DFT results

Formula  Symmetry  Case  Method  Remark  Result  lab value
Mn2Rh5SnB2  P4/mbm  -  DFT (r2SCAN)  -  E_form -0.52 eV/atom  -
Sm3CuSiS7  P63  at 300 K  DFT (r2SCAN)  -  50% thermal conductivity accumulation frequency at 100 nm grain size 46 1/cm; 90% thermal conductivity accumulation frequency at 100 nm grain size 123 1/cm  -
perovskite KZnF3  -  -  DFT (PBEsol)  without LO-TO splitting  highest Γ-point phonon frequency 421 1/cm  highest zone-centre phonon 408 cm⁻¹ (at room temperature, by infrared reflectivity, on a single crystal)
monoclinic Y2LaScS6  C2/m, no. 12  -  DFT (PBEsol)  -  theoretical density 4.111 g/cm3; average distance from each atom to its closest neighbor 2.653 Å; lattice parameter a 12.06 Å; lattice parameter b 3.762 Å; lattice constant c 9.891 Å; cell angle beta (conventional cell) 93.72 degrees  -
orthorhombic LaMg4Co (101) surface  Pmma, no. 51  top layer Mg, then La  DFT (r2SCAN)  -  work function Φ 3.37 eV  -
rhombohedral B4Al3Sb4As3  R3m, no. 160  -  DFT (LDA)  -  density of states N(E) averaged over approximately EF ± 0.4 eV 0.121 states/eV per atom  -
matlockite-type SrClF  P4/nmm  holes  r2SCAN + SOC  The holes are so heavy that they may hop rather than move in bands, which the calculation assumes  max. power factor/τ (T = 300 K) 12 ×10¹⁰ W/(m K² s); max. power factor/τ (T = 600 K) 24 ×10¹⁰ W/(m K² s); max. power factor/τ (T = 900 K) 27 ×10¹⁰ W/(m K² s)  -
MnP-type VAs  -  -  DFT (PBEsol)  -  E_form -0.56 eV/atom  -
monoclinic CoAu2F8  P21/c, no. 14  -  r2SCAN+U  -  stiffness coefficient c46 0.1 GPa  -
triclinic CuZnMo2O8  P1, no. 1  -  r2SCAN+U  the magnetic order is undecided  largest atom-resolved magnetic moment 0.77 μ_B; Js 0.07 T; energy gain of the FM state over the most stable alternative spin configuration 0.0 meV per magnetic atom  -
orthorhombic Sr3CaRh  C2221, no. 20  -  r2SCAN+rVV10  -  EFG Vzz (Ca) -3.34 ×10²¹ V/m²; quadrupole asymmetry parameter for calcium 0.18; abs(CQ) for Ca 3.30 MHz; frequency of the uppermost Ca NQR line 0.705 MHz; EFG Vzz (Rh) 2.43 ×10²¹ V/m²; quadrupole asymmetry parameter for rhodium 0.12  -
monoclinic Pd2Au6Bi  C2/m, no. 12  -  DFT (r2SCAN)  -  Fermi-level DOS including spin-orbit effects 0.35 per eV per atom  -
orthorhombic Ti2Ni2Sn  Cmmm, no. 65  -  DFT (r2SCAN)  -  average partial charge on titanium by Bader partitioning 1.36 e; average partial charge on nickel by Bader partitioning -1.05 e; average partial charge on tin by Bader partitioning -0.63 e  -
monoclinic NiTiSnS3  P21/m, no. 11  -  DFT (r2SCAN)  -  shear modulus G 18.9 GPa; Young's modulus 48.0 GPa; Poisson's ratio σ 0.27; theoretical density 4.68 g/cm3; K 25.1 GPa; A^U 6.7  -
monoclinic Sn4Te2SeS  P2/m, no. 10  -  r2SCAN+rVV10  -  stiffness coefficient c46 21.8 GPa  -
BaReH9  P63/mmc  (10-10) surface, ending in H over 4 H, Re and 2 H, from the bulk band edges  hybrid DFT (HSE06)  -  surface ionization potential 8.19 eV  -
trigonal Cs3SrCd2Cl9  P-3m1, no. 164  -  r2SCAN+rVV10  -  E_form -2.14 eV/atom  -
Sc4Pt3Al16  P4/mmm  -  DFT (r2SCAN)  -  Fermi-level DOS including spin-orbit effects 0.20 per eV per atom; E_coh (SOC) 4.53 eV/atom  -
monoclinic SnVI4  C2/m, no. 12  -  r2SCAN + SOC  -  orbital moment of V with magnetisation in the [0.46 0 1] direction 0.024 μ_B; V orbital moment for magnetization along the b axis 0.018 μ_B  -
Sr2AlNbO6  Fm-3m  +3% biaxial strain in the (001) plane  LMBJ  doubtful  me* 1.34 m₀  -
beta-B2O3  Cmc21, no. 36  point defect F_O, site 4a at 0 0.25 0.93  hybrid DFT (HSE06)  further charges may be stable  charge-state transition level (−1/+1) referenced to the VBM 5.92 eV; charge-state transition level (−1/+1) under the CBM 4.72 eV  -
rhombohedral Pd2PtBi2  R-3m, no. 166  -  DFT (r2SCAN)  -  abs(CQ) for Bi 51.7 MHz; frequency of the uppermost Bi NQR line 8.61 MHz  -
non-crystalline In2O3–Ga2O3–HfO2 (49.5 mol% In2O3, 33.9 mol% Ga2O3, 16.5 mol% HfO2)  -  -  r2SCAN+rVV10  a learned potential made the glass; this method failed its lab check; its conductivities tend to be low  κAF(100 K) 0.439 W/m-K; κAF(150 K) 0.581 W/m-K; κAF(200 K) 0.680 W/m-K; κAF(250 K) 0.749 W/m-K; κAF(400 K) 0.856 W/m-K; κAF(500 K) 0.888 W/m-K  -
orthorhombic Te2SO7  Pmn21, no. 31  -  r2SCAN+rVV10 and r2SCAN  -  largest thickness-shear coupling k² 1.4 %; maximum effective transverse piezoelectric stress constant of a clamped thin film 0.36 C/m²; maximum thin-film energy harvesting figure of merit 1.1 GPa  -